1. ZrGe (Pnma): r²SCAN volume 19 Å³/atom
2. MgZn3S4 (R-3): r²SCAN volume 19 Å³/atom
3. La4CoSnBi (Cmcm): r²SCAN volume 32 Å³/atom
4. LaPtNiZn (No. 160): GGA-PBEsol volume 19 Å³/atom
5. Cr4CoNiB4 (No. 47), (100) biaxial strain, ε = +1%: r²SCAN volume 9 Å³/atom
6. KHgNiCl6 (No. 5): r2SCAN+U+rVV10 volume 27 Å³/atom
7. stannite Cu2CdSnS4, -0.5% [100] uniaxial strain: MACE-MPA-0+D3(BJ) (machine-learned potential) volume 21 Å³/atom
8. W2B (No. 87): r²SCAN volume 12 Å³/atom [experiment: W2B (I4/mcm): volume 12.26 Å³/atom (diffraction)]
9. YPd5Al2 (No. 139), 10 GPa: BEEF-vdW volume 15 Å³/atom
10. CH8N4O4S (No. 2), 0.5 GPa: r2SCAN+rVV10 volume 8 Å³/atom
11. BaGe2NbN5 (No. 14): r²SCAN volume 15 Å³/atom
12. ordered In0.5Ga1.5O3 (No. 8): SevenNet-0 (machine-learned potential) volume 12 Å³/atom
13. Rb2HfCl2I4 (No. 12), -0.5% [100] uniaxial strain: GGA-PBEsol volume 37 Å³/atom
14. Cu16Cd7NiO32 (No. 82): r2SCAN+U volume 11 Å³/atom
15. Sc3Rh2Ga4 (No. 12): r²SCAN volume 17 Å³/atom
16. Co2Cu (P2/m): GGA-PBEsol volume 11 Å³/atom
17. YScZnAg (No. 216): optB88-vdW volume 21 Å³/atom
18. Ca2ZnIn2 (No. 12): r²SCAN volume 27 Å³/atom
19. Cu4AgAl5 (No. 123): HSE volume 14 Å³/atom
20. NbW4CrN6 (P-6m2), spins alternating (0001) planes: HSE volume 10 Å³/atom
21. TaNiAgAl (No. 216): vdW-DF3-opt1 volume 15 Å³/atom
22. TaSi2C3 (No. 186): optB88-vdW volume 12 Å³/atom
23. Hg2CdTeSe2 (No. 36): r2SCAN+rVV10 volume 31 Å³/atom
24. TiPtSi (No. 216), (110) biaxial strain, ε = +3%: GGA-PBEsol volume 17 Å³/atom